DFT results

Calculations on Nb2PtGa (Pmmm) with r2SCAN meta-GGA yield an energy above hull of 81 meV/atom, a cohesive energy of 5.87 eV/atom, a states at Fermi level of 0.66 per eV per atom, an unenhanced Sommerfeld coefficient of 6.20 mJ/(mol K²), a density of 11.53 g/cm³ and a formation energy with spin-orbit coupling of -0.522 eV/atom.

Calculations on La3CoAg2 (Cmmm) with r2SCAN meta-GGA yield an energy above hull of 66 meV/atom, a cohesive energy of 3.85 eV/atom, a states at Fermi level of 0.72 per eV per atom, an unenhanced Sommerfeld coefficient of 10.20 mJ/(mol K²) and a density of 7.18 g/cm³.

With r2SCAN meta-GGA, we obtain for Pd21Ge8 (I41/a) a vibrational entropy (50 K) of 145 J/(mol K), a vibrational entropy (100 K) of 418 J/(mol K), a vibrational entropy (200 K) of 832 J/(mol K), a vibrational entropy (298 K) of 1102 J/(mol K), a vibrational entropy (600 K) of 1598 J/(mol K) and a vibrational entropy (1000 K) of 1963 J/(mol K).

With PBEsol+DMFT, we obtain for MoW2Al6 (C222) (at p = 6 GPa) an electronic heat capacity coefficient γ of 13.626 mJ/(mol K²).

Calculations on PON (phosphorus oxynitride) (I41/a) with r²SCAN, quasi-harmonic to first order, at constant pressure, with the electrons' part, if any yield a heat capacity at constant pressure at 300 K by r2SCAN of 41.4 J/(mol K).

Calculations on ScCo6Ge6 (Imm2) with r2SCAN meta-GGA yield an energy above hull of 33 meV/atom, a cohesive energy of 4.49 eV/atom, a states at Fermi level of 0.31 per eV per atom, an unenhanced Sommerfeld coefficient of 9.5 mJ/(mol K²) and a density of 8.28 g/cm³.

With r²SCAN+rVV10, we obtain for CaIn3Bi4 (C2/m) an energy above hull of 101 meV/atom, a cohesive energy of 2.72 eV/atom, a states at Fermi level of 0.44 per eV per atom, an unenhanced Sommerfeld coefficient of 8.32 mJ/(mol K²), a density of 8.66 g/cm³ and a formation energy with spin-orbit coupling of -0.178 eV/atom.

Experimentally, MgAl2O4 (Fd-3m) has a volume of 9.45 Å³/atom (diffraction), a density of 3.6 g/cm³, a bulk modulus of 199 GPa (single crystal, 295 K, Brillouin scattering) and a heat capacity of 116 J/(mol K) (spinel). With r2SCAN meta-GGA, we obtain for magnesium aluminate spinel (MgAl2O4) (Fd-3m) a volume at 300 K of 9.54 Å³/atom, a density at 300 K of 3.54 g/cm³, a static bulk modulus of 201 GPa, a bulk modulus at 0 K of 194 GPa, a bulk modulus at 300 K of 193 GPa and a heat capacity at constant pressure at 300 K of 116.2 J/(mol K).

Calculations on LaYSe3 (Pnma) with r²SCAN+rVV10 yield a vibrational entropy (50 K) of 22.0 J/(mol K), a vibrational entropy (100 K) of 71.5 J/(mol K), a vibrational entropy (200 K) of 145.0 J/(mol K), a vibrational entropy (298 K) of 192.0 J/(mol K), a vibrational entropy (600 K) of 277.5 J/(mol K) and a vibrational entropy (1000 K) of 341.0 J/(mol K).

Calculations on CuAu12Al6 (R-3) with r2SCAN meta-GGA yield an energy above hull of 82 meV/atom, a cohesive energy of 3.73 eV/atom, a states at Fermi level of 0.36 per eV per atom, an unenhanced Sommerfeld coefficient of 16.0 mJ/(mol K²), a density of 13.3 g/cm³ and a formation energy with spin-orbit coupling of -0.243 eV/atom.

Calculations on K3Pb5ThF17 (Pm) (element: F) with PET-MAD, harmonic, on a structure that the potential relaxed and DFT didn't yield a ratio of the lowest phonon gap's upper edge to its lower (1 if there is no gap) by a learned potential of 1.17, a zero-point energy by a learned potential of 32.8 meV per atom, a vibrational entropy at 298 K by a learned potential of 905 J/(mol K), a mean frequency of F's vibrations by a learned potential of 217 cm⁻¹ and a mean force constant of F by a learned potential of 60 N/m.

Calculations on Rb3Li2GaF9 (P-3m1) with r2SCAN meta-GGA yield an energy above hull of 44 meV/atom, a cohesive energy of 3.93 eV/atom, a states at Fermi level of 0.23 per eV per atom, an unenhanced Sommerfeld coefficient of 8.1 mJ/(mol K²) and a density of 4.18 g/cm³.

Calculations on W2MoPt (P4/mmm) with PBEsol+DMFT yield an electronic heat capacity coefficient γ of 7.704 mJ/(mol K²).

Calculations on BeAl31As32 (P-43m) with r²SCAN, quasi-harmonic to first order, at constant pressure, with the electrons' part, if any yield a heat capacity at constant pressure at 300 K by r2SCAN of 1414 J/(mol K).

With r²SCAN+rVV10, we obtain for CsBaPS4 (Pnma) a vibrational entropy (50 K) of 42.7 J/(mol K), a vibrational entropy (100 K) of 100.8 J/(mol K), a vibrational entropy (200 K) of 185.5 J/(mol K), a vibrational entropy (298 K) of 244.3 J/(mol K), a vibrational entropy (600 K) of 358.4 J/(mol K) and a vibrational entropy (1000 K) of 445.9 J/(mol K).

Calculations on Pt5NiAs (P4/mmm) with PBEsol+DMFT yield an electronic heat capacity coefficient γ of 23.730 mJ/(mol K²).